Computed values

We ran OFR2 on ordered CaLaIr4As2.5P1.5 [Imm2] (remark: doubtful: it includes the strain energy of another functional's geometry) and found that its heat of formation is -0.7 eV atom⁻¹.
When Al2AsSe4 [P4/nnc] is calculated with r²SCAN+rVV10, the electron effective mass is 0.68 mₑ.
When ordered Ga0.875Al0.125As0.875P0.125 [R3m] is calculated with PET-MAD-S 1.6+D3(BJ) (machine-learned potential), the elastic stiffness coefficient c44 is 37.16 GPa, the Poisson's ratio (Voigt–Reuss–Hill average) is 0.244, the Vickers hardness (empirical model) is 6.326 GPa, the polycrystalline longitudinal elastic wave velocity vl is 4.967 km/s, the aggregate shear-wave velocity VS is 2.889 km/s and the elastic Debye temperature θD is 339.9 K.
When ScFe2C2 [Fddd] is calculated with r2SCAN, the scandium 3d density of states at the Fermi energy per eV per scandium atom is 0.67, the iron 3d density of states at the Fermi energy per eV per iron atom is 0.99 and the carbon 2p density of states at the Fermi energy per eV per carbon atom is 0.16.
When Rh(111) on LaGaO3(100) is calculated with r²SCAN+rVV10 with HSE06 band edges, the Schottky barrier height for electrons is 2.34 eV.
When VRh [Cmmm] (-1.5% uniaxial strain along [010]) is calculated with r2SCAN, the longest V–neighbour distance in the first coordination sphere is 2.802 Å and the strain averaged over the two transverse directions is 0.512 %.
When NbNiTeSe [Pmna] is calculated with r²SCAN+rVV10, the ħω_p is 1.88 eV, the square root of the mean-square Fermi velocity is 2.71 ×10⁵ m/s, the product of electrical resistivity ρ and carrier mean free path λ is 40.3 ×10⁻¹⁶ Ω m², the plasma frequency along the direction where it is lowest is 1.25 eV, the ħω_p (max) is 2.70 eV and the ρλ product along the best axis is 21.3 ×10⁻¹⁶ Ω m².
When In6Se7 [P21/m] is calculated with HSE06, the computed smallest valence-to-conduction band separation at the same k-point is 0.31 eV, the computed energy gap including spin-orbit interaction is 0.30 eV and the computed smallest direct gap including spin–orbit coupling (SOC) is 0.30 eV. When it is measured, the smallest direct gap is 0.77 eV (300 K, microthermoreflectance) and the band gap is 0.34 eV (monoclinic, In6Te7 type, indirect).
When the fcc Hf (111) surface (slab: large) is calculated with RPBE, the Ead of S using RPBE is -3.17 eV.
When K4P4O12·2H2O [P-1] is calculated with r²SCAN+SOC, the spin splitting of the valence band is 0.00 meV, the VB spin-splitting coefficient α is 0.00 eV Å, the conduction-band spin splitting is 0.00 meV and the k-linear conduction-band spin-splitting coefficient is 0.00 eV Å.
We ran PET-OMat-S (machine-learned potential) on Pd3Cd2 [I4/mmm] and found that its elastic stiffness coefficient c44 is 68.84 GPa, its Poisson's ratio (Voigt–Reuss–Hill average) is 0.355, its polycrystalline longitudinal elastic wave velocity vl is 4.022 km/s, its aggregate shear-wave velocity VS is 1.909 km/s and its elastic Debye temperature θD is 248.2 K.
We ran WC on MnCo3Ga2 [Cmmm] (remark: doubtful: it includes the strain energy of another functional's geometry) and found that its heat of formation is -0.2 eV atom⁻¹.
When Na2LiBiCl6 [R3] is calculated with r²SCAN+SOC, the r2SCAN gap with SOC is 3.25 eV.
We ran r²SCAN+rVV10 with HSE06 band edges on aluminum on the lithium site in LiAl(NH2)4 [P21/c] (in equilibrium with the phases into which the crystal would decompose) (remark: further charges may be stable) and found that its E_form at the VBM (q = +2) is -3.08 eV, its E_form at the VBM (q = +1) is 0.17 eV and its E_form at the VBM (q = 0) is 4.05 eV.
When Sc3O2Se2 [C2/m] is calculated with r2SCAN, the rigidity modulus is 51.9 GPa, the Young's modulus (Y) is 132 GPa, the Poisson's coefficient ν is 0.27, the mass density is 4.51 g/cm3, the incompressibility K is 96.3 GPa and the universal elastic anisotropy (AU) is 0.85.
We ran r2SCAN on B substituting for O in YCu6O8 [Fm-3m] (1 in 32) and found that its N(E) within ~0.4 eV of EF is 0.468 states/eV per atom.
We ran r2SCAN on Pb2YTaO6 [C2/m] and found that its electron effective mass perpendicular to the bc plane is 0.24 mₑ, its me* along b is 0.41 mₑ and its c-axis electron effective mass is 0.55 mₑ.
We ran PET-OMat-S (machine-learned potential) on SrPbSO6 [P312] and found that its softest optical mode frequency at q = 0 (negative if unstable) is 84.18 cm⁻¹.
We ran HSE06+SOC on hole carriers in spinel ZnSc2Se4 and found that its Seebeck coefficient α for a doping density of 1e+18/cm³ at 600 K is 563 uV/K, its Seebeck coefficient α for a doping density of 1e+19/cm³ at 600 K is 366 uV/K, its Seebeck coefficient α for a doping density of 1e+20/cm³ at 600 K is 181 uV/K and its Seebeck coefficient α for a doping density of 1e+21/cm³ at 600 K is 61 uV/K.
When In2GeTe4 [P3] is calculated with r²SCAN+rVV10, the magnetic moment is 0.0 Bohr magnetons per atom.
We ran r2SCAN on K3NaRe2O9 [P63/mmc] and found that its computed band gap is 2.3 eV.
We ran r²SCAN+rVV10 on Cs2IrCl5F [I4mm] and found that its magnetic moment at the Ir site is 0.47 μ_B and its magnetic moment at the F site is 0.07 μ_B.
When the aluminum-tellurium pair (Al(Si)–Te(Si)) in diamond cubic Si [Fd-3m] is calculated with HSE06 (remark: shallow levels aren't counted), the maximum stable charge is 1 e and the min. stable charge state is 0 e.
We ran MACE-MPA-0 (machine-learned potential) on NbNiB [P-62m] and found that its softest optical mode frequency at q = 0 (negative if unstable) is 126.8 cm⁻¹.
We ran r2SCAN on a randomly mixed alloy of Sn0.05Hf0.95O2 [P21/c] and found that its mixing energy is 7.9 meV atom⁻¹, its symmetric Margules parameter W is 0.496 eV per shared site, its mass density is 9.95 g/cm3 and its excess volume over the linear Vegard interpolation between end members is -0.2 %.
When SrLa2HfO6 [R3] is calculated with r2SCAN (remark: signs depend on the cell's orientation), the piezoelectric stress coefficient e11 is -0.28 C/m², the piezoelectric stress coefficient e14 is -0.03 C/m², the piezoelectric stress coefficient e15 is -0.38 C/m², the piezoelectric stress coefficient e22 is -0.10 C/m², the piezoelectric stress coefficient e31 is -0.58 C/m² and the piezoelectric stress coefficient e33 is -1.30 C/m².
We ran HSE06 on TlZnMoF6 [Imma] and found that its computed band gap is 3.2 eV.
When Cd2PtAg [P4/mmm] is calculated with SCAN+rVV10 (remark: doubtful), the average band velocity magnitude at EF is 11.10 10⁵ m/s.
We ran r2SCAN on the (110) surface of Mg2MnNi2Cu [Cmcm] and found that its surface formation energy is 1.6 J/m^2.
When ordered Cs0.5Rb0.5ZnBi [P4mm] is calculated with HSE06, the volume per atom is 35 A^3/atom.
When ordered Mg0.25Zn0.75GeAs2 [P1] is calculated with PBEsol, the softest optical mode frequency at q = 0 (negative if unstable) is 49.20 cm⁻¹.
When Sr2PtCmO6 [P21/c] is calculated with r2SCAN, the strontium 4d density of states at the Fermi energy per eV per strontium atom is 0.063, the platinum 5d density of states at the Fermi energy per eV per platinum atom is 1.55, the Cm 6d partial density of states at the Fermi level per eV per Cm atom is 0.030, the Cm 5f partial density of states at the Fermi level per eV per Cm atom is 1.79 and the oxygen 2p density of states at the Fermi energy per eV per oxygen atom is 0.54.